Calculated properties

Within HSE06 with spin–orbit coupling, electron carriers in orthorhombic Mg2ZnSe2S (space group No. 36) is found to have a S at carrier concentration 1e+18 cm⁻³ and T = 600 K of -381 μV/K, a S at carrier concentration 1e+19 cm⁻³ and T = 600 K of -193 μV/K and a S at carrier concentration 1e+20 cm⁻³ and T = 600 K of -60 μV/K.

triclinic Cu2InAlSeS3 (space group No. 1) was studied in r2SCAN with spin–orbit coupling (remark: The undoped crystal's own electrons and holes change the coefficient by 10 μV/K or more up to 10¹⁸ per cm³ at 900 K, and the second set's often at heavier doping and lower temperature too. Those values hang on the gap, and on giving electrons and holes the same relaxation time. r2SCAN usually makes a gap too narrow. HSE06 gives these bands a gap of 1.87 eV), where its undoped conductivity σ divided by scattering time τ at 600 K equals 0.00030 ×10¹⁸ per Ω m s and its undoped conductivity σ divided by scattering time τ at 900 K equals 0.016 ×10¹⁸ per Ω m s.

CsHoSiS4 (space group P212121) was studied in r2SCAN+rVV10, where its Cs root mean square displacement (1D RMSD) at 298 K equals 0.163 Å, its Ho root mean square displacement (1D RMSD) at 298 K equals 0.103 Å, its Si root mean square displacement (1D RMSD) at 298 K equals 0.100 Å and its S root mean square displacement (1D RMSD) at 298 K equals 0.111 Å.

Within r2SCAN+rVV10, cubic YPt3(110) on orthorhombic CaSnO3(001), coincidence cell 2 (remark: this method failed a lab check: work of separation) is found to have a work of interfacial separation of 2.55 J/m2.

Within PBEsol, tetragonal CoCu2Al2 (110) (space group No. 107) (d_slab = 6.3 Å) is found to have a magnetic moment of 0.08 Bohr magnetons per atom.

monoclinic CrSbSe3 (space group No. 11) was studied in r2SCAN+rVV10, where its hole mass 16° off [101] equals 0.32 m₀, its hole mass 3° off [10−1] equals 0.70 m₀ and its hole effective mass along the b axis equals 0.88 m₀.

tetragonal KNaMgTe2 (space group No. 119) was studied in r2SCAN+rVV10, where its E_above_hull equals 65 meV/atom, its cohesive energy of the solid equals 2.87 eV per atom, its ρ_calc equals 3.42 g/cm³ and its energy of formation including the spin-orbit interaction equals -1.087 eV per atom.

Ga4Al2P3As3 (space group P-4m2) (+4.5% uniaxial strain along [100]) was studied in r2SCAN, where its lattice constant c equals 16.34 Å, its ρ_calc equals 4.084 g/cm³, its ⟨dNN⟩ equals 2.408 Å, its shortest bond length from As to its first coordination sphere equals 2.437 Å, its first-shell As bond distance (max.) equals 2.476 Å and its mean strain normal to the load axis equals -1.036 %.

Within r2SCAN+rVV10, NiAs-type VTe is found to have a volume per atom of 22.7 A^3/atom. In experiments on it, the volume is 20.61 Å³/atom (diffraction).

monoclinic RbKAgH3 (space group No. 11) was studied in r2SCAN, where its H 1s orbital occupancy per atom equals 1.5 and its occupied H 1s band centre relative to the VBM equals -1.24 eV.

Th(SO4)(OH)2 (space group Pnma) was studied in r2SCAN, where its elastic stiffness constant C44 equals 41.7 GPa, its elastic stiffness constant C55 equals 36.0 GPa and its elastic stiffness constant C66 equals 21.1 GPa.

Within r2SCAN+rVV10, orthorhombic C7H10S2 (space group No. 43) is found to have a volume per atom of 9.4 A^3/atom.

Within r2SCAN+rVV10, non-crystalline Bi-Ta-W-O (cation ratio Bi:Ta:W = 65:22:13) (remark: a learned potential made the glass) is found to have a mean Born effective charge (BEC) on bismuth atoms of 4.24 e, a mean Born effective charge (BEC) on oxygen atoms of -2.48 e, a mean Born effective charge (BEC) on tantalum atoms of 5.94 e and a mean Born effective charge (BEC) on tungsten atoms of 5.42 e.

Within PBEsol, trigonal ZrSiC2 (space group No. 156) is found to have a lowest q = 0 optical phonon frequency ν_opt (minus sign if imaginary) of 165.6 cm⁻¹.

Within r2SCAN+rVV10, C13H9IN2O2 (space group P-1) is found to have a volume per atom of 11.0 A^3/atom.

F on O's site in Zn2WO4 (space group C2/c) (site 8f at 0.15 0.29 0.68) was studied in r2SCAN with HSE06 band edges (remark: further charges may be stable), where its number of unpaired electrons (q = +1) equals 0.00, its number of unpaired electrons (q = 0) equals 1 and its number of unpaired electrons (q = -1) equals 0.00.

In2PAs (space group P3m1) (+2.4% biaxial strain in the (0001) plane, other dimensions held) was studied in PBEsol (remark: without LO-TO splitting), where its highest phonon wavenumber at q = 0 (without LO–TO splitting) equals 306 cm⁻¹.

monoclinic TaMo3SSe7 (space group No. 6) was studied in GFN1-xTB (tight binding) (remark: doubtful: it relaxed to a cell whose proportions differ from the given one's by over 8%), where its volume per atom equals 19.2 A^3/atom.

Within HSE06, orthorhombic KAgSe (space group No. 63) is found to have a ΔHf of -0.78 eV per atom.

trigonal SrZrF6 (space group No. 149) was studied in PBEsol, where its bulk modulus B equals 19 GPa.

Within r2SCAN, hexagonal YMoGe3 (space group No. 194) is found to have a principal EFG component Vzz at the Ge site of 4.00 ×10²¹ V/m², an electric field gradient asymmetry η at the germanium nucleus of 0.30, an unsigned quadrupole coupling constant (QCC) of Ge of 18.9 MHz and a highest Ge NQR frequency of 3.13 MHz.

Within r2SCAN, orthorhombic Cs2MgICl3 (space group No. 71) is found to have a conduction-band effective mass of 0.41 m₀.

monoclinic K2Zn(SeO4)2·6H2O (space group No. 14) was studied in r2SCAN, where its principal EFG component Vzz at the K site equals 0.65 ×10²¹ V/m², its electric field gradient asymmetry η at the potassium nucleus equals 0.85, its unsigned quadrupole coupling constant (QCC) of K equals 0.955 MHz, its highest K NQR frequency equals 0.532 MHz, its principal EFG component Vzz at the Zn site equals -4.17 ×10²¹ V/m² and its electric field gradient asymmetry η at the zinc nucleus equals 0.05.

Within r2SCAN, hexagonal Nb3Se4 (space group No. 176) is found to have an energy of the highest-frequency phonon mode of 36 meV.